First-principles data

Calculations on free carriers (electrons) in SrCa₃Si₂ in #26 with HSE06 + spin-orbit coupling yield a thermopower at 600 K for a doping level of 1e+18 cm⁻³ of -467 μV K⁻¹, a thermopower at 600 K for a doping level of 1e+19 cm⁻³ of -276 μV K⁻¹, a thermopower at 600 K for a doping level of 1e+20 cm⁻³ of -134 μV K⁻¹ and a thermopower at 600 K for a doping level of 1e+21 cm⁻³ of -76 μV K⁻¹.
Calculations on Tl₂CuCl₂Br₂ in #139 with PBEsol yield a mean density of states in a window of roughly ±0.2 eV centred on EF of 0.470 states/eV per atom.
With r2SCAN + spin-orbit coupling, we obtain for free carriers (electrons) in copper(I) vanadate in #121 (remark: The undoped crystal's own electrons and holes change the coefficient by 10 μV/K or more up to 10¹⁹ per cm³ at 600 K and up to 10¹⁹ at 900 K, and the second set's often at heavier doping and lower temperature too. Those values hang on the gap, and on giving electrons and holes the same relaxation time. r2SCAN usually makes a gap too narrow. HSE06 gives these bands a gap of 1.79 eV) a peak relaxation-time-normalized power factor at 300 K of 3.2 ×10¹⁰ W/(m K² s), a peak relaxation-time-normalized power factor at 600 K of 8.6 ×10¹⁰ W/(m K² s) and a peak relaxation-time-normalized power factor at 900 K of 16 ×10¹⁰ W/(m K² s).
With HSE06, we obtain for FeCo₅ in #189 (remark: doubtful: the cell isn't fully relaxed) a calculated Eg of 0.0 eV.
Calculations on zinc sulfide in #186 with PBEsol yield a mean atomic volume of 19 Å³/atom. Experimentally, it has a volume of 19.78 Å³/atom (16-layer polytype, diffraction).
Calculations on ThNiSi in #109 with r2SCAN yield an E_form of -0.8 eV atom⁻¹.
Calculations on CaLa₂O₄ in #62 with r2SCAN yield a hole effective mass along [100] of 1.7 m_0, a hole mass along the b-axis of 1.8 m_0 and a c-axis hole effective mass of 5.3 m_0.
With r2SCAN+rVV10, we obtain for hafnium trisulfide in #11 an E_exfol of 20.9 meV/Å^2 and an exfoliation energy without dispersion correction of 4.73 meV/Å^2.
Calculations on TiGeSi in #15 with r2SCAN yield a Ti-projected mean phonon frequency of 258 cm-1, a Ge-projected mean phonon frequency of 170 cm-1 and a Si-projected mean phonon frequency of 262 cm-1.
Calculations on Sc_{Hf} in CdI2-type hafnium disulfide (in the growth limit that most favours this defect) with r2SCAN+rVV10 with HSE06 band edges yield a formation energy with the Fermi level at midgap of 0.35 eV.
Calculations on Pb2Al2Si2O9 in Pbcn with r2SCAN yield an E_above_hull of 0.0 meV atom⁻¹, a cohesive energy per atom of 5.87 eV atom⁻¹, a mass density of 6.15 g/cc and a formation energy E_f calculated with spin–orbit coupling (SOC) of -2.650 eV atom⁻¹.
With r2SCAN+rVV10, we obtain for KLiGaI₃ in #11 an E_above_hull of 90 meV atom⁻¹, a cohesive energy per atom of 2.74 eV atom⁻¹, a mass density of 3.65 g/cc and a formation energy E_f calculated with spin–orbit coupling (SOC) of -1.066 eV atom⁻¹.